r2SCAN+U predicts that BaNi4O8 (P-3m1) has a max. atomic moment of 1.63 μ_B, a saturation magnetic polarisation Js of 0.00 T and an energy of the lowest non-ferromagnetic order relative to the ferromagnetic state of -4.2 meV per magnetic atom.

PW91 predicts that B3 BeTe (+1% uniaxial deformation along [111]) has an electron band mass of 0.38 m_0.

r²SCAN gives RbPbVO4 (P63) a calculated minimum direct energy gap of 3.47 eV.

r²SCAN predicts that potarite (PdHg) (P4/mmm) has a ρ(300 K) for 8 nm × 8 nm wire from r2SCAN of 16.3 micro-ohm cm.

r2SCAN+rVV10 predicts that RbAlGe3O8 (P42/m) has a heat of formation of -2.25 eV per atom.

r²SCAN predicts that Rb (Im-3m) (+1.6% biaxial strain in the (001) plane) (remark: doubtful: the k-mesh, or the interpolation on it, may be too coarse) has a V/N of 95.1 Å³ per atom. Experiment gives unstrained Rb (Im-3m) a volume of 88.56 Å³/atom (90 K, diffraction).

GGA-PBE gives BaBiSe (P4/nmm) a heat of formation of -1.12 eV per atom.

r²SCAN gives Cu8Zn15Te6 (P-4m2) a V/N of 19.1 Å³ per atom.

r²SCAN predicts that Li5Ta3S10 (C2/m) (spin-restricted) has a mass density of 4.48 g/cm^3, a cohesive energy of the solid of 4.66 eV per atom and a DOS at the Fermi level of 0.05 per eV per atom.

r2SCAN+U predicts that SrMo2O4 (P2/c) has a magnetic moment per atom of 0.00 μB/atom.

r2SCAN+rVV10 gives Zr3Ni3Sb4 (I-43d) a V/N of 18.6 Å³ per atom. When it is measured, the volume is 18.60 Å³/atom (295 K, diffraction).

PW91 predicts that MoP (P-6m2) (+1.6% uniaxial deformation along [0001]) has a V/N of 14.8 Å³ per atom. Experimentally, unstrained MoP (P-6m2) has a volume of 14.35 Å³/atom (diffraction).

HSE gives CaPtO2 (C2/m) a magnetic moment per atom of 0.00 μB/atom.

GGA-PBE predicts that La2Sn (P63/mmc) has a heat of formation of -0.60 eV per atom.

r²SCAN predicts that Ba2H2Te (I4/mmm) has a decomposition energy ΔEd (compound minus competing phases) of 0 meV per atom.

r2SCAN+U gives CoTiF8 (C2/m) a max. atomic moment of 2.26 μ_B, a saturation magnetic polarisation Js of 0.00 T and an energy of the lowest non-ferromagnetic order relative to the ferromagnetic state of -10.4 meV per magnetic atom.

GGA-PBE predicts that SnGe (F-43m) ((001) in-plane biaxial strain of +0.8%) has a density of states N(E) averaged over approximately EF ± 0.2 eV of 0.060 states/eV per atom, an elastic strain energy of 0.882 meV per atom and a mean in-plane stress (negative in compression) of 0.594 GPa.

GGA-PBEsol gives ScNi2Zn (Fm-3m) a line resistivity at 8 nm linewidth and 300 K (square cross-section) of 19.4 micro-ohm cm.

LDA gives HfAu2Sn (Fm-3m) a V/N of 18.9 Å³ per atom.

r²SCAN gives Ba3Sr2Ge3 (P1) a calculated bandgap energy of 0.00 eV.

PET-OMat-S (machine-learned potential) predicts that PdNiSn2 (P-3m1) has a minimum optical phonon frequency ω_min at the Γ point (imaginary modes negative) of 127.4 cm-1.

HSE gives Na2CeAs2 (P-3m1) a calculated minimum direct energy gap of 1.58 eV.

PBEsol, quasi-harmonic to first order gives NbPS (Immm) an average linear thermal expansion coefficient at 300 K (PBEsol) of 7.1 ppm/K, an average linear thermal expansion coefficient from 300 to 1000 K calculated with PBEsol of 7.9 ppm/K and a mode-averaged Grüneisen parameter at 300 K calculated with the PBEsol functional of 1.37.

HSE predicts that InTa3O9 (C2) has a calculated bandgap energy of 4.51 eV.